Simulation summary

When C2H6KO6P (P21/c, #14) is calculated with r²SCAN+rVV10, the E above hull is 98 meV per atom, the crystal binding energy relative to isolated atoms is 4.49 eV/atom and the calculated density is 1.99 g/cm3.
When MnCr2GeS6 (R3, #146) (ordered R3 structure with 38% unlike-atom pairs) is calculated with PET-OMat-S (machine-learned potential), the bulk modulus B_0 is 58 GPa.
When InB4O7 (Pmn21) is calculated with r2SCAN, the hole mass along the a-axis is 7.1 m_0, the m_h* along b is 13 m_0 and the hole effective mass along the c axis is 15 m_0.
When K2CdMnCl6 (Fm-3m) is calculated with r²SCAN+U+rVV10, the E above hull is 48 meV per atom and the calculated density is 2.91 g/cm3.
When GdPd3 (Pm-3m) is calculated with rVV10, the unit-cell parameter a is 4.177 Å. As measured, it has a = 4.092 Å (cubic AuCu3 type, 300 K, powder X-ray diffraction).
We ran r²SCAN+rVV10 on C12H17ClN4O (P-1, #2) and found that its electron occupation of the 2p subshell per nitrogen atom is 3.7, its occupied N 2p band center relative to the valence band maximum is -4.43 eV, its electron occupation of the 3p subshell per chlorine atom is 5.1 and its occupied Cl 3p band center relative to the valence band maximum is -3.40 eV.
When PtO2 (Pa-3, #205) ((111)-plane biaxial strain: -2.4%) is calculated with r2SCAN, the unit-cell parameter a is 4.881 Å, the calculated density is 12.98 g/cm3, the mean NN distance is 1.984 Å, the shortest O–neighbor distance in the first coordination shell is 1.970 Å, the longest O–neighbour distance in the first coordination sphere is 2.017 Å and the ε_⊥ (normal to the (111) plane) is 1.629 %. As measured, unstrained PtO2 (P-3m1) has a density of 10.2 g/cm³.
We ran r2SCAN on Ti2RuO6 (P-421m, #113) and found that its calculated density is 5.17 g/cm3, its energy relative to competing phases is 18 meV per atom, its crystal binding energy relative to isolated atoms is 6.23 eV/atom and its density of states at the Fermi level is 0.12 per eV per atom.
We ran PET-OMat-S (machine-learned potential) on La4Pd4CuAg (Pmma) (2 + 2 superlattice) and found that its atomic volume is 24.3 Å^3/atom.
When Ba2TaN3 (Cmcm, #63) is calculated with r2SCAN (remark: has imaginary modes; without LO-TO splitting), the highest-frequency Γ mode without LO–TO splitting is 992 cm⁻¹.
When Sr2FeN2 (C2/m, #12) is calculated with r²SCAN+SOC, the iron orbital moment m_orb for the [1 0 −0.70] spin direction is 0.030 Bohr magnetons and the Fe orbital moment for magnetization along [102] is 0.038 Bohr magnetons.
When Cr3C2 (R-3c) is calculated with PBEsol, the calculated band gap is 0.00 eV. As measured, Cr3C2 (Pnma) has a band gap of 0 eV (metallic, no gap).
When Ba2Pd7In12 (P-6, #174) is calculated with r2SCAN, the N_5d(E_F) of Ba in states/(eV·Ba atom) is 0.37, the N_4d(E_F) of Pd in states/(eV·Pd atom) is 0.18, the N_5s(E_F) of In in states/(eV·In atom) is 0.051 and the N_5p(E_F) of In in states/(eV·In atom) is 0.39.
We ran r2SCAN on La2PtGe2 (C2/m, #12) and found that its atomic volume is 24.7 Å^3/atom.
When SiAsSe (Pnna, #52) (temperature: 300 K) is calculated with r²SCAN+rVV10, the phononic part of the thermal conductivity is 6.0 W/m-K, the isotopically pure lattice thermal conductivity is 6.2 W/m-K, the phonon thermal conductivity κ_ph in grains of size 100 nm is 3.4 W/m-K, the lattice component of thermal diffusivity is 4.0 mm²/s, the C_V per unit volume is 1.50 MJ/(m³ K) and the anharmonic phonon linewidth as a percentage of phonon frequency (weighted by heat capacity) is 0.78.
When the (001) Ba2ScO4 surface (I4/mmm, #139) (13.2 Å thick film) is calculated with HSE06 (remark: doubtful: it includes the strain energy of another functional's geometry), the surface energy per unit area is 0.48 J m⁻².